Simulation summary

Within DFT (r2SCAN), Sr2Rh4GeBi3 (No. 115) is found to have a net spin moment (with spin-orbit coupling) of 0.46 μB per formula unit.
C12H16F4O4 (P-1) was studied in r2SCAN+rVV10, where its electron effective mass equals 4.50 electron masses.
K2U2ZrS6 (No. 12) was studied in r2SCAN+rVV10, where its states at the Fermi level equals 0.13 per eV per atom.
amorphous Ge34Te66 was studied in hybrid DFT (HSE06) (remark: a learned potential made the glass), where its theoretical gap without tail states equals 1.207 eV.
MnPdCuAu (No. 119) was studied in r2SCAN + SOC, where its orbital moments (spins along c, Cu) equals 0.007 μB and its orbital moments (spins along a, Cu) equals 0.011 μB.
Within DFT (r2SCAN), PdBiSb (P213) is found to have a colour CIELAB (L*) of 85, a colour CIELAB (a*) of 1, a colour CIELAB (b*) of 0.00 and a colour CIELAB (C*) of 1.
Within DFT (r2SCAN), ordered Sr0.5Ca0.5Zn (No. 38) is found to have an electrons per atom (filled shells, Zn 3d) of 10 and a band centre from the Fermi level (filled shells, Zn 3d) of -7.35 eV.
Within MS-PBEl, Zr3Pd2In (No. 123) is found to have a density of states within about 0.4 eV of the Fermi level of 0.876 states/eV per atom.
A neutral oxygen monovacancy in Zr6ON (No. 155) (oxygen chemical potential at its upper limit) was studied in DFT (r2SCAN), where its formation energy equals 6.23 eV.
tetragonal WSi2 (I4/mmm) was studied in PBE0, where its formation energy equals -0.38 eV per atom. In the lab, it shows a formation enthalpy of -93.5 kJ/mol, or -0.323 eV/atom (298 K).
Within r2SCAN + SOC, electrons in LaYCu2O2Se2 (P4mm) is found to have a highest power factor over relaxation time (300 K) of 8.9 ×10¹⁰ W/(m K² s), a highest power factor over relaxation time (600 K) of 28 ×10¹⁰ W/(m K² s) and a highest power factor over relaxation time (900 K) of 47 ×10¹⁰ W/(m K² s).
Pd12Cu3Al (No. 123) was studied in DFT (r2SCAN), where its resistivity times mean free path along worst axis equals 8.24 ×10⁻¹⁶ Ω m².
Within DFT (r2SCAN), NiAgAu2 (No. 123) is found to have a field gradient Vzz (Ni) of -3.05 ×10²¹ V/m², a field gradient's asymmetry (Ni) of 0.00, a quadrupole coupling size (Ni) of 12.0 MHz, a highest NQR line (Ni) of 5.98 MHz, a field gradient Vzz (Ag) of -1.93 ×10²¹ V/m² and a field gradient's asymmetry (Ag) of 0.00.
MgAl2Te2O10 (P42/mnm) was studied in DFT (r2SCAN), where its shear modulus equals 129 GPa and its Young's modulus equals 319 GPa.
Hole-type charge carriers in LaAsO3 (No. 11) was studied in HSE06 + SOC, where its Seebeck coefficient at 300 K (doping 1e+18 per cm³) equals 637 μV/K, its Seebeck coefficient at 300 K (doping 1e+19 per cm³) equals 440 μV/K, its Seebeck coefficient at 300 K (doping 1e+20 per cm³) equals 249 μV/K and its Seebeck coefficient at 300 K (doping 1e+21 per cm³) equals 97 μV/K.
Within DFT (r2SCAN), Pb3Bi2O8 (No. 12) is found to have an energy above hull of 100 meV/atom, a cohesive energy of 3.80 eV/atom, a density of 8.71 g/cm³ and a formation energy with spin-orbit coupling of -0.921 eV/atom.
Ni7Cu5 (012) (No. 25) was studied in DFT (r2SCAN), where its surface energy equals 2.13 J/m².
Within DFT (r2SCAN), CaSnO3 (101) (No. 74) (top layer O, then Sn2O2, from the bulk band edges) is found to have a surface ionization energy of 6.23 eV. Experiment gives CaSnO3 (Pnma) a surface ionisation energy of 8.305 eV (film, 12 nm, in situ UPS).
Within DFT (r2SCAN), YZrRhIr (No. 99) is found to have a permittivity at 633 nm (ε1) of -0.83 and a permittivity at 633 nm (ε2) of 14.
Within r2SCAN+rVV10, the 119Sn Mössbauer spectrum of Sr2ZnSnSe5 (No. 36) is found to have an isomer shift against CaSnO3 or SnO2 (Sn) of 1.48 mm/s, a quadrupole splitting (Sn) of 0.56 mm/s, a field gradient Vzz (Sn) of -6.72 ×10²¹ V/m² and a field gradient's asymmetry (Sn) of 0.27.
Within r2SCAN+rVV10 with HSE06 band edges, SrS(100) grown on TmNiSb(110) (remark: 4f levels left out) is found to have a valence offset (film less substrate) of -2.35 eV and a conduction offset (film less substrate) of 0.684 eV.
Within r2SCAN+U, Tl3Cu2CrF9 (C2/m) is found to have a states at the Fermi level per eV per atom of its element (Tl 6s) of 0.00, a states at the Fermi level per eV per atom of its element (Tl 6p) of 0.002, a states at the Fermi level per eV per atom of its element (Cu 3d) of 0.51, a states at the Fermi level per eV per atom of its element (Cr 3d) of 0.010 and a states at the Fermi level per eV per atom of its element (F 2p) of 0.015.
SrPt2O6 (P-31m) was studied in DFT (r2SCAN) (remark: may be too low, without LO-TO splitting), where its highest phonon frequency equals 657 cm-1.
Within DFT (r2SCAN), HfGaS2 (R-3m) is found to have an elastic constant C13 of 3.85 GPa, an elastic constant C33 of 74.65 GPa, an elastic constant C44 of 3.17 GPa and a Poisson's ratio (Hill average) of 0.315.
Within DFT (r2SCAN), K2Mg(H2P2O7)2·2H2O (No. 2) is found to have an electron Frohlich coupling of 3.38, an electron polaron binding of 205 meV, an electron polaron mass of 1.1 m_e and a mean longitudinal polar phonon of 58 meV.
Within DFT (r2SCAN), a Lu3Ni/a-ZrO2 stack (remark: a learned potential made the glass) is found to have a work function of the parted electrode of 3.197 eV and a unrelaxed work of separation of 4.815 J/m².
Within DFT (r2SCAN), Nd3InS6 (No. 58) (remark: without LO-TO splitting) is found to have a highest zone-center phonon of 384 cm⁻¹.
Within r2SCAN+rVV10, the fluorine interstitial in MgHg2Se3 (No. 44) is found to have a volume that one added F atom takes up of -1.5 Å³ and a change of the cell's net moment with one F atom added of 0.00 μB.
Within DFT (PBEsol), platinum on the ruthenium site (next to 1 In, 7 Nb and 6 Ru) in Nb3Ru4In (No. 166) (1 in every 16 substituted) is found to have a density of states within about 0.4 eV of the Fermi level of 0.811 states/eV per atom.
NbAu4 (I4/m) was studied in WC, where its density of states within about 0.4 eV of the Fermi level equals 0.768 states/eV per atom.
Mg2Au2Ga (No. 127) was studied in DFT (r2SCAN), where its nearest neighbours (Mg–Au) equals 2.71 Å and its nearest neighbours (Au–Ga) equals 2.74 Å.
Zr2S (No. 194) was studied in DFT (PBEsol), where its volume equals 19.7 Å³ per atom.